Simulation summary

[r2SCAN] Zr4Mn4Si7 (I4/mmm): energy above hull = 5 meV/atom, cohesive energy = 5.24 eV/atom, states at Fermi level = 0.50 per eV per atom, unenhanced Sommerfeld coefficient = 17.5 mJ/(mol K²), density = 5.84 g/cm³
[r2SCAN] LaZn2Al2 (P4/nmm): energy above hull = 24 meV/atom, cohesive energy = 3.29 eV/atom, states at Fermi level = 0.30 per eV per atom, unenhanced Sommerfeld coefficient = 3.55 mJ/(mol K²), density = 5.40 g/cm³
[PBEsol+DMFT] FeSnPb (Ima2), at the lattice parameters of RuSnPb: electronic heat capacity coefficient γ = 54.66 mJ/(mol K²)
[PET-OMAD-S (machine-learned potential)] Ti2IrRhSb2 (P-4m2): mean linear thermal expansion coefficient at 300 K = 5.468 10⁻⁶/K, mean Grüneisen parameter at 300 K = 1.147, heat capacity at constant pressure at 300 K = 140.94 J/(mol K), entropy at 298.15 K = 192.90 J/(mol K)
[r²SCAN+rVV10] KAuSe2 (P4/mbm): isochoric heat capacity (50 K) = 43.6 J/(mol K), isochoric heat capacity (100 K) = 74.4 J/(mol K), isochoric heat capacity (200 K) = 92.0 J/(mol K), isochoric heat capacity (298 K) = 96.0 J/(mol K), isochoric heat capacity (600 K) = 98.8 J/(mol K), isochoric heat capacity (1000 K) = 99.6 J/(mol K)
[r2SCAN] ordered BaZn2Ga0.5Al1.5 (P-4m2): energy above hull = 59 meV/atom, cohesive energy = 2.63 eV/atom, states at Fermi level = 0.45 per eV per atom, unenhanced Sommerfeld coefficient = 5.25 mJ/(mol K²), density = 5.09 g/cm³
[r²SCAN+U+rVV10] Rb2CoBr5 (Pmmm): energy above hull = 87 meV/atom, states at Fermi level = 0.26 per eV per atom, unenhanced Sommerfeld coefficient = 4.96 mJ/(mol K²), density = 3.96 g/cm³
[r2SCAN] PtAu2 (R-3m): energy above hull = 19 meV/atom, cohesive energy = 4.16 eV/atom, states at Fermi level = 0.40 per eV per atom, unenhanced Sommerfeld coefficient = 2.85 mJ/(mol K²), density = 19.54 g/cm³, formation energy with spin-orbit coupling = 0.014 eV/atom
[r2SCAN] MnCu4 (I4/m): energy above hull = 0.0 meV/atom, cohesive energy = 3.80 eV/atom, states at Fermi level = 0.31 per eV per atom, unenhanced Sommerfeld coefficient = 3.65 mJ/(mol K²), density = 8.53 g/cm³
[r²SCAN+U] Ti4O5 (I4/m): vibrational entropy (50 K) = 3.6 J/(mol K), vibrational entropy (100 K) = 22.5 J/(mol K), vibrational entropy (200 K) = 86.4 J/(mol K), vibrational entropy (298 K) = 147.6 J/(mol K), vibrational entropy (600 K) = 283.5 J/(mol K), vibrational entropy (1000 K) = 393.3 J/(mol K)
[r2SCAN] SnTaO3 (C2): isochoric heat capacity (50 K) = 25.5 J/(mol K), isochoric heat capacity (100 K) = 49.5 J/(mol K), isochoric heat capacity (200 K) = 80.0 J/(mol K), isochoric heat capacity (298 K) = 97.5 J/(mol K), isochoric heat capacity (600 K) = 116.0 J/(mol K), isochoric heat capacity (1000 K) = 121.5 J/(mol K)
[r2SCAN] PtPb (P63/mmc): energy above hull = 0.0 meV/atom, cohesive energy = 4.56 eV/atom, states at Fermi level = 0.47 per eV per atom, unenhanced Sommerfeld coefficient = 2.24 mJ/(mol K²), density = 14.97 g/cm³, formation energy with spin-orbit coupling = -0.225 eV/atom [lab value: formation enthalpy -69.39 kJ/mol, or -0.3596 eV/atom (high-temperature direct synthesis calorimetry)]
[r2SCAN] Au5In3 (Cmmm): energy above hull = 103 meV/atom, cohesive energy = 3.15 eV/atom, states at Fermi level = 0.35 per eV per atom, unenhanced Sommerfeld coefficient = 6.64 mJ/(mol K²), density = 14.29 g/cm³, formation energy with spin-orbit coupling = -0.104 eV/atom
[r2SCAN] MgZn2N2 (P-3m1): vibrational entropy (50 K) = 9.0 J/(mol K), vibrational entropy (100 K) = 31.5 J/(mol K), vibrational entropy (200 K) = 77.5 J/(mol K), vibrational entropy (298 K) = 115.0 J/(mol K), vibrational entropy (600 K) = 193.0 J/(mol K), vibrational entropy (1000 K) = 254.5 J/(mol K)
[r2SCAN] PtSn4 (P4/nbm): energy above hull = 71 meV/atom, cohesive energy = 3.94 eV/atom, states at Fermi level = 0.45 per eV per atom, unenhanced Sommerfeld coefficient = 5.30 mJ/(mol K²), density = 9.27 g/cm³, formation energy with spin-orbit coupling = -0.179 eV/atom
[r2SCAN] ScAlTeO6 (P-31c): vibrational entropy (50 K) = 3.6 J/(mol K), vibrational entropy (100 K) = 20.7 J/(mol K), vibrational entropy (200 K) = 72.9 J/(mol K), vibrational entropy (298 K) = 126.9 J/(mol K), vibrational entropy (600 K) = 253.8 J/(mol K), vibrational entropy (1000 K) = 361.8 J/(mol K)
[PBEsol+DMFT] Fe3CoSi4 (R3): electronic heat capacity coefficient γ = 36.952 mJ/(mol K²)
[r2SCAN] Ba17Sr12 (R3m): energy above hull = 31 meV/atom, cohesive energy = 1.92 eV/atom, states at Fermi level = 0.94 per eV per atom, unenhanced Sommerfeld coefficient = 64.4 mJ/(mol K²), density = 2.99 g/cm³
[r2SCAN] Hf2Fe5GaB2 (Pbam): energy above hull = 157 meV/atom, cohesive energy = 5.42 eV/atom, states at Fermi level = 0.55 per eV per atom, unenhanced Sommerfeld coefficient = 13.1 mJ/(mol K²), density = 10.23 g/cm³, formation energy with spin-orbit coupling = -0.297 eV/atom
[r²SCAN+rVV10, harmonic, at constant volume] ordered CdTe0.25S0.75 (I-42m): harmonic heat capacity at 298 K by r2SCAN = 47.0 J/(mol K)
[PBEsol+DMFT] CoAu2PdIn (P3m1): electronic heat capacity coefficient γ = 35.870 mJ/(mol K²)
[r2SCAN] Mg3Rh2PdSn3 (P-62m): energy above hull = 67 meV/atom, cohesive energy = 3.78 eV/atom, states at Fermi level = 0.21 per eV per atom, unenhanced Sommerfeld coefficient = 4.41 mJ/(mol K²), density = 7.66 g/cm³, formation energy with spin-orbit coupling = -0.457 eV/atom
[r2SCAN] CaNi2RhGa4 (R-3m): energy above hull = 80 meV/atom, cohesive energy = 4.01 eV/atom, states at Fermi level = 0.43 per eV per atom, unenhanced Sommerfeld coefficient = 8.00 mJ/(mol K²), density = 6.87 g/cm³
[r2SCAN] Ag2ScGaS4 (I-4): vibrational entropy (50 K) = 53.6 J/(mol K), vibrational entropy (100 K) = 116.0 J/(mol K), vibrational entropy (200 K) = 213.6 J/(mol K), vibrational entropy (298 K) = 283.2 J/(mol K), vibrational entropy (600 K) = 416.0 J/(mol K), vibrational entropy (1000 K) = 516.8 J/(mol K)
[r2SCAN] TlBa2NbO6 (I4/m): vibrational entropy (50 K) = 30 J/(mol K), vibrational entropy (100 K) = 91 J/(mol K), vibrational entropy (200 K) = 196 J/(mol K), vibrational entropy (298 K) = 275 J/(mol K), vibrational entropy (600 K) = 433 J/(mol K), vibrational entropy (1000 K) = 557 J/(mol K)
[r²SCAN+rVV10] ordered ZrTe1.5Se0.5 (P-3m1): energy above hull = 10 meV/atom, cohesive energy = 4.87 eV/atom, states at Fermi level = 0.12 per eV per atom, unenhanced Sommerfeld coefficient = 0.84 mJ/(mol K²), density = 5.97 g/cm³, formation energy with spin-orbit coupling = -1.173 eV/atom
[PBEsol+DMFT] La2Fe3CoAs2N2 (Cm): electronic heat capacity coefficient γ = 31.34 mJ/(mol K²)
[r²SCAN, harmonic] Zn4PdO5 (P42/mmc): ratio of the lowest phonon gap's upper edge to its lower (1 if there is no gap) by r2SCAN = 1.34, zero-point energy by r2SCAN = 60.4 meV per atom, vibrational entropy at 298 K by r2SCAN = 218 J/(mol K)
[PBEsol+DMFT] RuPt (P4/mmm): electronic heat capacity coefficient γ = 7.472 mJ/(mol K²)
[r2SCAN] Ta5SnB2 (I4/mcm): energy above hull = 57 meV/atom, cohesive energy = 7.36 eV/atom, states at Fermi level = 0.33 per eV per atom, unenhanced Sommerfeld coefficient = 6.32 mJ/(mol K²), density = 14.35 g/cm³, formation energy with spin-orbit coupling = -0.444 eV/atom
[r²SCAN+U] NaLiNi(PO4)F (P21/c): isochoric heat capacity (50 K) = 20.7 J/(mol K), isochoric heat capacity (100 K) = 65.7 J/(mol K), isochoric heat capacity (200 K) = 127.8 J/(mol K), isochoric heat capacity (298 K) = 161.1 J/(mol K), isochoric heat capacity (600 K) = 200.7 J/(mol K), isochoric heat capacity (1000 K) = 215.1 J/(mol K)
[r2SCAN] Ta6AlSi (Pm-3): energy above hull = 132 meV/atom, cohesive energy = 7.22 eV/atom, states at Fermi level = 1.28 per eV per atom, unenhanced Sommerfeld coefficient = 24.16 mJ/(mol K²), density = 13.95 g/cm³, formation energy with spin-orbit coupling = -0.229 eV/atom